Computed values

LuAl$_2$N$_3$ (space group Imm2, no. 44) / DFT (r2SCAN) / lowest optical phonon frequency at Γ (imaginary shown as negative) 162.8 1/cm
SrCeGe2O7 (space group C2) / DFT (r2SCAN) / EFG V$_{zz}$ (Sr) 9.97 ×10²¹ V/m² / Sr quadrupolar asymmetry parameter η$_Q$ 0.67 / abs(C$_Q$) for Sr 73.5 MHz / highest-frequency Sr NQR line 11.8 MHz / EFG V$_{zz}$ (Ce) 11.5 ×10²¹ V/m² / Ce quadrupolar asymmetry parameter η$_Q$ 0.99
VFeCoGa (space group F-43m), +0.8% biaxial strain in the (001) plane / DFT (PBEsol) / electronic DOS in a window of about ±0.2 eV centered on the Fermi energy 0.807 states/eV per atom / mean magnitude of the group velocity on the Fermi surface 1.491 10⁵ m/s / spin polarisation in the vicinity of the Fermi level 79.81 % / largest atomic spin magnetic moment 0.559 μB / strain energy per atom 0.581 meV per atom / average in-plane stress (σ$_{xx}$ + σ$_{yy}$)/2 (tensile > 0) 1.137 GPa
PbCo(SeO4)2 (space group C2/m) / r2SCAN+U / total magnetic moment per atom 0.00 μB/atom
V$_3$W$_2$Ru (space group P4/mmm, no. 123) / DFT (r2SCAN) / formation enthalpy -0.21 eV per atom
perovskite NdRhO3 (space group Pnma) / DFT (r2SCAN) / K$_0$ 201 GPa
gahnite (ZnAl$_2$O$_4$) / rigid-ion Morse (force field) / mean atomic volume 9.3 Å³ per atom [measured: volume 9.44 Å³/atom (diffraction)]
Mg2Cu3Zn (space group R-3m) / DFT (r2SCAN) / volume-normalized absorption cross section of a small nanosphere in water (400–700 nm) 22 μm²/μm³ / volume-normalized absorption cross section of a small nanosphere in water (700–1350 nm) 2.7 μm²/μm³
LaPSe (space group Pnma, no. 62) / r2SCAN+rVV10 / electron effective mass m$_n$* (density of states) 0.45 m₀ / electron effective density of states (Nc) at 300 K 7.6e+18 cm^-3 / energy separation to the next conduction band 0.00 eV / hole eff. mass 2.9 m₀ / hole DOS mass m$_{dh}$ 5.0 m₀ / 300 K effective density of valence-band states N$_V$ 2.8e+20 cm^-3
PdCu (space group R$\bar{3}$m, no. 166), pressure: 6 GPa / DFT (r2SCAN) / lattice constant a 2.679 Å / lattice constant c 12.54 Å / crystallographic density D$_x$ 10.86 g/cm3 / average nearest-neighbor distance 2.600 Å / shortest Pd–X distance (X in the first shell) 2.600 Å / distance from Pd to its farthest first-shell neighbor 2.679 Å
Rh$_6$Ir$_2$Cu (space group C2/m, no. 12) / DFT (r2SCAN) / D(E$_F$) 1.17 per eV per atom
NiSe$_5$ (space group Cmmm, no. 65) / hybrid DFT (HSE06) / calculated band gap E$_g$ 0.00 eV
BAl$_6$P$_6$As (space group R3m, no. 160) / revPBE0 (remark: without LO-TO splitting) / maximum zone-center phonon frequency (no LO-TO splitting) 726 1/cm
Rb2AuNbS4 (space group Fddd) / r2SCAN+rVV10 / energy above hull (E$_{hull}$) 33 meV per atom / cohesive energy of the solid 4.19 eV per atom / crystallographic density D$_x$ 4.30 g/cm3 / formation energy per atom including spin-orbit coupling -1.124 eV per atom
Ag2POF5 (space group Imm2), on the lattice of Ag2AsOF5 / DFT (PBEsol) / conduction-band effective mass 0.58 m₀
CsCO$_2$N$_5$ (space group C2/c, no. 15), negative charge carriers (e⁻) / HSE06 with spin–orbit coupling (remark: The electrons are so heavy that they may hop rather than move in bands, which the calculation assumes) / maximum power factor per unit relaxation time (PF/τ) at 300 K 3.0 ×10¹⁰ W/(m K² s) / maximum power factor per unit relaxation time (PF/τ) at 600 K 4.7 ×10¹⁰ W/(m K² s) / maximum power factor per unit relaxation time (PF/τ) at 900 K 4.8 ×10¹⁰ W/(m K² s)